Task: estimate the PBEsol result for CoSn (Pm-3m).
Answer: volume per atom 15.0 Å^3/atom

Q: What does PBE give for TaNbP2 (Cm)?
A: The volume per atom is 15.9 Å^3/atom.

Q: What does r²SCAN give for Ca2(PO4)Cl (Pbcm)?
A: The volume per atom is 14.5 Å^3/atom.
In experiments on Ca2(PO4)Cl (Pbcm), the volume is 14.60 Å³/atom (diffraction).

Task: estimate the r²SCAN+rVV10 result for Y2SbAs (R-3m).
Answer: volume per atom 26.9 Å^3/atom

Q: What does r²SCAN+rVV10 give for Hf2SCl2 (R-3m)?
A: The volume per atom is 19.4 Å^3/atom.

Task: estimate the r²SCAN result for KHgClF2 (Pm).
Answer: volume per atom 21.3 Å^3/atom

Q: What does r²SCAN+rVV10 give for CaCl2 (Fm-3m)?
A: The volume per atom is 24.7 Å^3/atom.
Experimentally, CaCl2 (Pnnm) has a volume of 28.09 Å³/atom (diffraction).

Task: estimate the r²SCAN result for TlICl4 (C2/c).
Answer: volume per atom 34.3 Å^3/atom